First-principles data

(210)-oriented A15 V₃Si surface [Pm3̄n] by r2SCAN -> vacuum work function 4.35 eV [experiment: V3Si (A15 (beta-tungsten structure), Pm-3n): work function 4.4 eV ((001) face, previous measurement quoted)]
NH4V(NH3)O(PO4) [P21] by r2SCAN+U+rVV10 and HSE06 (remark: signs depend on the cell's orientation) -> piezo constant e14 0.06 C/m2, piezo constant e16 -0.17 C/m2, piezo constant e21 -0.26 C/m2, piezo constant e22 -0.15 C/m2, piezo constant e23 -0.13 C/m2, piezo constant e25 0.00 C/m2